Simulation summary

| compound | symmetry | system | measured | functional | remark | result |
|---|---|---|---|---|---|---|
| MgCu2SiSe4 | Pmn21 | +1.2% uniaxial strain along [010] | - | PBEsol | doubtful | static dielectric constant 10 |
| HfZrGe2O8 | C2/m | - | - | PBEsol | - | lowest optical phonon at the zone centre (negative if imaginary) 70.92 cm⁻¹; mean electronic relative permittivity 4.810; long-wavelength refractive index (mean over directions) 2.193 |
| calcium silver manganese bromide (CaAg2MnBr6) | R-3 | - | - | r2SCAN+U+rVV10 | - | field gradient Vzz (Mn) -0.31 ×10²¹ V/m²; field gradient's asymmetry (Mn) 0.00; quadrupole coupling size (Mn) 2.48 MHz; highest NQR line (Mn) 0.744 MHz; field gradient Vzz (Br) 7.91 ×10²¹ V/m²; field gradient's asymmetry (Br) 0.98 |
| FeNi4Pt3 intermetallic | Immm | - | - | r2SCAN | - | electrons per atom (filled shells, Fe 3d) 6.4; band centre from the Fermi level (filled shells, Fe 3d) -3.94 eV; electrons per atom (filled shells, Ni 3d) 8.8; band centre from the Fermi level (filled shells, Ni 3d) -2.15 eV; electrons per atom (filled shells, Pt 5d) 9.0; band centre from the Fermi level (filled shells, Pt 5d) -3.96 eV |
| Rh2PtTi2Al2 intermetallic | R3m | 1 + 1 superlattice | - | PET-OMat-S (machine-learned potential) | - | elastic Debye temperature 377.1 K |
| Sr2V2O4(SeO3)3 | P2_1/c | - | band gap = 2.96 eV (powder, UV-vis diffuse reflectance) | HSE06 | - | calculated band gap 4.0 eV |
| LiNd2HO3 | Immm | - | - | r2SCAN shifted to the HSE06 gap | - | refractive index at long wavelengths 2.15; electronic permittivity 4.61; refractive index at 589 nm 2.20; birefringence at long wavelengths 0.111; birefringence at 589 nm 0.123; Abbe number 30 |
| ordered GeTe0.8Se0.2 | C2/m | holes | - | r2SCAN with spin–orbit coupling | The undoped crystal's own electrons and holes change the coefficient by 10 μV/K or more up to 10¹⁸ per cm³ at 300 K, up to 10¹⁹ at 600 K and up to 10²⁰ at 900 K, and the second set's often at heavier doping and lower temperature too. Those values hang on the gap, and on giving electrons and holes the same relaxation time. r2SCAN usually makes a gap too narrow. HSE06 gives these bands a gap of 0.28 eV | highest power factor over relaxation time (with a coefficient of at least 100 microvolt per K, 300 K) 8.0 ×10¹⁰ W/(m K² s); highest power factor over relaxation time (with a coefficient of at least 100 microvolt per K, 600 K) 77 ×10¹⁰ W/(m K² s) |
| manganese nickel silicide (MnNiSi) | Pnma | (210) surface | - | RPBE | - | adsorption energy of OH by RPBE 0.40 eV |
| Mg17RhZn11 intermetallic | Cm | - | - | r2SCAN | - | plasma frequency 4.06 eV; rms Fermi velocity 6.23 ×10⁵ m/s; resistivity times mean free path 19.6 ×10⁻¹⁶ Ω m²; lowest plasma frequency 3.98 eV; highest plasma frequency 4.17 eV; resistivity times mean free path along best axis 18.4 ×10⁻¹⁶ Ω m² |
| L21 Fe2TiSi | - | Sb substitutional on Si, in the growth that favours it most | - | r2SCAN with HSE06 band edges | - | formation energy with Fermi level at valence band top (charge +1) 0.64 eV; formation energy with Fermi level at valence band top (charge 0) 2.57 eV |
| Im-3m Mo(110) on P63mc AlN(10-10), fit 2 | - | - | - | r2SCAN+rVV10 with HSE06 band edges | this method failed a lab check: a barrier's change between two metals on one substrate | electron barrier 2.67 eV; hole barrier 2.98 eV |
| ordered Sn0.25Ge0.75Te | R3m | at 300 K | - | r2SCAN+rVV10 | - | cubic forces at classical thermal displacements percent of harmonic 25; four phonon percent of heat carrying phonons scattering 15; tunnelling percent of conductivity 8 |
| thallium fluoride (TlF) | P4/nmm | - | TlF (Pbcm): refractive index = 2.055 (at 589 nm) | r2SCAN and r2SCAN+rVV10 | - | electronic permittivity 4.47; ionic permittivity 21.6; refractive index 2.11; birefringence 0.037; reflectance below the gap 0.128; electronic polarisability 5.21 Å³ per formula unit |
| lanthanum actinium aluminum oxide (LaAc3Al4O12) | R-3m | - | - | HSE06 | - | calculated band gap 5.4 eV |
| lanthanum rhodium copper germanide (La2RhCu3Ge4) | P-4m2 | - | - | r2SCAN | - | absorption of a small sphere in water (400 to 700 nm) 19 μm²/μm³; absorption of a small sphere in water (700 to 1350 nm) 6.5 μm²/μm³ |
| strontium erbium sulfide (SrEr2S4) | Pnma | (001) surface, top layer S, then S and Sr | - | r2SCAN | 4f levels left out | calculated gap at face 2.08 eV |
| SrInAsO | P63mc | - | - | r2SCAN with spin–orbit coupling | - | undoped conductivity over relaxation time (900 K) 0.0012 ×10¹⁸ per Ω m s |
| SrMgAg4In2 | R-3m | - | - | r2SCAN | - | quadrupole coupling size (Mg) 1.23 MHz; highest NQR line (Mg) 0.368 MHz; field gradient Vzz (In) 4.38 ×10²¹ V/m²; field gradient's asymmetry (In) 0.00; quadrupole coupling size (In) 81.8 MHz; highest NQR line (In) 13.6 MHz |
| ordered Sn0.9Si0.1 | R3m | - | - | LDA | - | lowest optical phonon at the zone centre (negative if imaginary) 29.32 cm⁻¹ |
| Ta2MnAl3 intermetallic | P6_3/mmc | - | - | r2SCAN | - | density 9.05 g/cm³; energy above competing phases -35 meV/atom; cohesive energy 5.35 eV/atom; states at Fermi level 0.47 per eV per atom |
| Pt2AgAu | C2/m | - | - | r2SCAN | - | states at the Fermi level per eV per atom of its element (Pt 5d) 0.62; states at the Fermi level per eV per atom of its element (Ag 4d) 0.040; states at the Fermi level per eV per atom of its element (Au 5d) 0.12 |
| barium nickel oxide (Ba3Ni2O6) | I4/mmm | - | - | r2SCAN | the magnetic order is undecided | largest atomic moment 0.92 μB; magnetisation 0.00 T; size of the spin polarisation at Fermi level 0.00 %; lead of parallel spins over the best other order -3 meV per magnetic atom |
| potassium gold oxide (KAuO2) | Pmmm | holes | - | HSE06 with spin–orbit coupling | - | Seebeck coefficient at 900 K (doping 1e+18 per cm³) 811 μV/K; Seebeck coefficient at 900 K (doping 1e+19 per cm³) 613 μV/K; Seebeck coefficient at 900 K (doping 1e+20 per cm³) 417 μV/K; Seebeck coefficient at 900 K (doping 1e+21 per cm³) 235 μV/K |
| Ni6Rh2Zn intermetallic | C2/m | - | - | r2SCAN | - | shear modulus 91.3 GPa; Young's modulus 240 GPa; Poisson ratio 0.31; density 9.89 g/cm³; hydrostatic bulk modulus 212 GPa; universal anisotropy index 0.87 |
| rubidium holmium oxide (RbHoO2) | R-3m | at 300 K | - | r2SCAN | - | lattice thermal conductivity (a) 10 W/(m K); lattice thermal conductivity (b) 10 W/(m K); lattice thermal conductivity (c) 4.7 W/(m K) |
| AgScP2S6 | P-31c | interstitial H, in the growth that favours it most | - | r2SCAN+rVV10 with HSE06 band edges | - | formation energy with Fermi level in mid gap 1.55 eV |
| HfRuIrIn intermetallic | F-43m | - | - | PBEsol with spin–orbit coupling | - | plasma energy 1.7 eV; root mean square Fermi speed 0.41 ×10⁶ m/s; coupling weighted logarithmic mean phonon energy 15 meV; coupling weighted root mean square phonon energy 19 meV; lambda times mean square phonon energy 13 meV²; phonon energy below which half of lambda lies 18 meV |
| LaMg2Ni9 intermetallic | R-3m | - | - | r2SCAN | - | mean Bader charge (La) 1.39 e; mean Bader charge (Mg) 1.59 e; mean Bader charge (Ni) -0.51 e |
| Pd4AuAl intermetallic | C2/m | - | - | r2SCAN | - | field gradient Vzz (Al) -0.75 ×10²¹ V/m²; field gradient's asymmetry (Al) 0.98; quadrupole coupling size (Al) 2.66 MHz; highest NQR line (Al) 0.706 MHz |
| copper titanium nitride (CuTi6N4) | Cmcm | - | - | HSE06 | - | calculated band gap 0.0 eV |
| indium scandium gold silicide (InScAu2Si2) | P-6m2 | - | - | SCAN | - | density of states within about 0.2 eV of the Fermi level 0.319 states/eV per atom |